Compound & Symmetry & System & Method & Remark & Result & measured \\
\hline
Mn₂SiO₄ olivine & - & - & r²SCAN0 & - & calculated direct band gap 5.05 eV & - \\
CsRbHOCl & #1 & biaxial ε∥ = +0.75%, (001) plane & G0W0+BSE & - & Eb^exc of the direct-exciton ground state 1.109 eV; spectral position of the lowest-energy bright exciton 4.970 eV; refractive index at 589 nm including excitonic effects 1.618 & - \\
LiDyO2 & P21/c & - & DFT-r2SCAN & 4f levels left out & first-order pressure coefficient of the electronic gap 51.3 meV/GPa; calculated ∂Eg/∂(ln V) -5.62 eV; calculated direct-gap volume deformation potential aV -5.59 eV; incompressibility K 110 GPa & - \\
Tl(0001)/1L-InSe contact & - & - & r²SCAN+rVV10 & - & rigid work of separation 0.399 J m-2; interlayer spacing at the contact 3.14 Å; work function Φ of the contact 3.61 eV; ΔE_vac on adding the sheet 0.576 eV & - \\
Ca2AgSn & P4/mmm & - & DFT-r2SCAN & - & modulus of elasticity in shear 25.3 GPa; Young's modulus of elasticity 63.5 GPa; Poisson's ratio σ 0.25; ρ 4.79 g cm⁻³; incompressibility K 43.1 GPa; universal elastic anisotropy index 0.66 & - \\
Y₃Pt₂Zn & #123 & - & DFT-r2SCAN & - & electric field gradient Vzz at Zn 3.18 ×10²¹ V/m²; η of the EFG at Zn 0.00; Zn NQCC (absolute value) 9.39 MHz; position of the highest-frequency peak in the zinc NQR spectrum 2.82 MHz & - \\
Ba₃Au₄In₄ & #71 & (011)-oriented surface, outermost layer Ba, subsurface In and Au & DFT-r2SCAN & - & outward relaxation of surface Ba atoms relative to the slab center 0.01 Å & - \\
BaAg & #62 & - & DFT-r2SCAN & - & plasma frequency along the a axis 2.4 eV; plasma energy ħω_p in the b direction 2.9 eV; Drude plasma energy ħω_p in the c direction 2.5 eV & - \\
schafarzikite-type NiSb₂O₄ & - & - & r²SCAN+U & - & energy offset ΔE to the next same-spin valence band 0.00 eV & - \\
MnWO₄ & #63 & - & r²SCAN+U shifted to the HSE06 gap & - & refractive index in the long-wavelength limit 1.94; optical dielectric constant 3.78; index of refraction at 589 nm 1.99; zero-frequency electronic birefringence Δn(0) 0.038; birefringence Δn at 589 nm 0.040; constringence 30 & MnWO4 (huebnerite, P2/c): refractive index 2.22 (at 589 nm); MnWO4 (hübnerite, P2/c): size of the birefringence 0.13 (single crystal, at 589 nm); MnWO4 (monoclinic wolframite-type, P2/c): electronic permittivity 5.59 (single crystal, along a, 10 K, polarized infrared reflectivity) \\
Y₂CoRhC & #123 & - & DFT-r2SCAN & - & distance between the nearest cobalt and carbon atoms 1.79 Å; distance between the nearest yttrium and carbon atoms 2.47 Å; distance between the nearest yttrium and rhodium atoms 3.05 Å & - \\
purple plague (AuAl₂) & - & - & vdW-DF3-opt2 & - & DOS near EF (about ±0.4 eV) 0.303 states/eV per atom & - \\